crystal & space group & system & functional & remark & result & observed \\
\hline
orthorhombic Ba3Cu2Al9 & Immm & - & r2SCAN meta-GGA & - & Ba 5d projected DOS at the Fermi level (states/eV per Ba atom) 0.39; Cu 3d projected DOS at the Fermi level (states/eV per Cu atom) 0.062; Al 3p projected DOS at the Fermi level (states/eV per Al atom) 0.19 & - \\
monoclinic AuPdIn2 & Pm & - & HSE06 hybrid DFT & - & calculated energy gap 0.0 eV & - \\
cubic CaPd4Si12 & Im-3 & - & r2SCAN meta-GGA & - & color coordinate L* 79; CIELAB a* (+ red, − green) 0.00; b* (CIELAB color) 1; C* 1 & - \\
monoclinic La2CoPtO6 & P2_1/c & - & r2SCAN+U & - & valence-band separation E_v1 − E_v2 within the VBM spin channel 0.00 eV & - \\
C11H18N8O3 & Pmn21 & - & r2SCAN+rVV10 & - & average volume per atom 9 Å3/atom & - \\
monoclinic ScSe2 & C2/m & - & r2SCAN + spin-orbit coupling & The undoped crystal's own electrons and holes change the coefficient by 10 μV/K or more up to 10¹⁸ per cm³ at 900 K, and the second set's often at heavier doping and lower temperature too. Those values hang on the gap, and on giving electrons and holes the same relaxation time. r2SCAN usually makes a gap too narrow. HSE06 gives these bands a gap of 1.90 eV & Seebeck coefficient S of the undoped material in its most conductive direction at 900 K -300 μV K⁻¹; thermopower S at 900 K (undoped, direction of second-highest electrical conductivity) -65 μV K⁻¹; intrinsic Seebeck coefficient along the least conductive principal axis at 900 K 26 μV K⁻¹ & - \\
WMo2Te2Se4 & P3m1 & electrons & r2SCAN + spin-orbit coupling & The undoped crystal's own electrons and holes change the coefficient by 10 μV/K or more up to 10¹⁸ per cm³ at 600 K and up to 10¹⁹ at 900 K, and the second set's often at heavier doping and lower temperature too. Those values hang on the gap, and on giving electrons and holes the same relaxation time. r2SCAN usually makes a gap too narrow. HSE06 gives these bands a gap of 0.69 eV & absolute Seebeck coefficient S(T = 300 K) at doping level N = 1e+18 cm⁻³ -497 μV K⁻¹; absolute Seebeck coefficient S(T = 300 K) at doping level N = 1e+19 cm⁻³ -300 μV K⁻¹; absolute Seebeck coefficient S(T = 300 K) at doping level N = 1e+20 cm⁻³ -114 μV K⁻¹; absolute Seebeck coefficient S(T = 300 K) at doping level N = 1e+21 cm⁻³ -58 μV K⁻¹ & - \\
GdCuAl3 & I4mm & - & r2SCAN meta-GGA & - & magnetization M 0.0 Bohr magnetons per atom & - \\
rhombohedral Y4Ti3SnO14 & R-3m & - & r2SCAN meta-GGA & - & E_hull 10 meV atom⁻¹; atomization energy per atom 6.79 eV atom⁻¹; density 5.31 g/cm3; ΔE_f with SOC -3.442 eV atom⁻¹ & - \\
rhombohedral CaIrZnGe & R3m & - & r2SCAN meta-GGA & - & calculated SOC-corrected band gap 0.00 eV & - \\
hexagonal CaNiAs (10-10) & P-6m2 & Ni-terminated, with As beneath and, on the other side, Ca-terminated, with As beneath & r2SCAN meta-GGA & - & average surface formation energy 1.23 J/m2; azimuthally averaged mean surface stress (tensile > 0) 0.8 N/m & - \\
UIrSn & P-62m & neutral U vacancy, 27-atom cell, from the pure elements & SevenNet-0 (machine-learned potential) & - & defect formation energy 1.2 eV & - \\
tetragonal LiMgBN2 & I-4m2 & - & r2SCAN meta-GGA & - & unit-cell edge length a 3.770 Å; unit-cell edge length c 8.858 Å; density 1.848 g/cm3; average nearest-neighbour interatomic distance 1.634 Å; average distance from Li to its 4 nearest neighbors 2.080 Å & LiMgBN2 (tetragonal): density 1.81 g/cm³ (X-ray density) \\
monoclinic ordered Ga0.7Al0.3 & C2/m & - & r2SCAN meta-GGA & - & C11 75.0 GPa; C12 65.9 GPa; C13 56.7 GPa; C22 77.9 GPa; C23 58.5 GPa; C33 82.6 GPa & - \\
D024 HfPt3 (20-21) & P6_3/mmc & - & r2SCAN meta-GGA & - & surface formation energy 2.3 J/m2 & - \\
tetragonal Sr2Pd3ZnGa4 & P-4m2 & - & r2SCAN meta-GGA & - & real dielectric function ε_1(633 nm) -11; imaginary part of the dielectric function at 633 nm 12 & - \\
orthorhombic Ga3AsTe3 & Pmn2_1 & - & r2SCAN+rVV10 & - & E_hull 17 meV atom⁻¹; atomization energy per atom 3.19 eV atom⁻¹; density 5.56 g/cm3; ΔE_f with SOC -0.377 eV atom⁻¹ & - \\
orthorhombic Ba5SiBi2 & Pnma & - & r2SCAN+rVV10 shifted to the HSE06 gap & - & index of refraction for a-polarized light (589 nm) 3.73; n_b(589 nm) 3.10; real part of the refractive index for E ∥ c at 589 nm 3.14 & - \\
rhombohedral La7NBr12 & R-3 & - & r2SCAN+rVV10 & - & principal EFG component V_zz at the N site -0.56 ×10²¹ V/m²; asymmetry parameter η of the N EFG tensor 0.00; unsigned quadrupole coupling constant (QCC) of N 0.279 MHz; highest-frequency N NQR line 0.209 MHz & - \\
trigonal TmAcWO6 & P312 & Mg on the Ac site (Mg_Ac) & r2SCAN with HSE06 band edges & - & ZPL of the conduction-band-to-defect transition (initial charge state 0) 3.55 eV; reorganization energy for electron capture by the q = 0 defect 1.71 eV; mean energy of the phonons coupled to electron capture by a center of charge 0 49 meV; S (Huang–Rhys, lower bound) for e⁻ capture at q = 0 34.9; classical CC-diagram barrier to nonradiative electron trapping by a defect of charge 0 0.50 eV; free-to-bound emission peak (radiative electron capture, initial q = 0) 1.84 eV & - \\
trigonal Nb3S4 & P-3m1 & 2D slab, thickness 1 layer & vdW-DF & - & electronic density of states near the Fermi level (within about 0.2 eV) 0.291 states/eV per atom & - \\
monoclinic La3Au2As4 & C2/m & - & r2SCAN+rVV10 & - & shear modulus 26.8 GPa; modulus of elasticity in tension 71.3 GPa; Poisson ratio 0.33; density 8.32 g/cm3; bulk modulus 68.1 GPa & - \\
monoclinic gadolinium niobate (GdNbO4) & P2/c & - & r2SCAN meta-GGA & - & bulk modulus 160 GPa & GdNbO4 (C2/c): bulk modulus 164 GPa (powder, high-pressure X-ray diffraction) \\
trigonal Zr2SbSe6 & P-31m & - & r2SCAN+rVV10 & - & magnetization M 0.0 Bohr magnetons per atom & - \\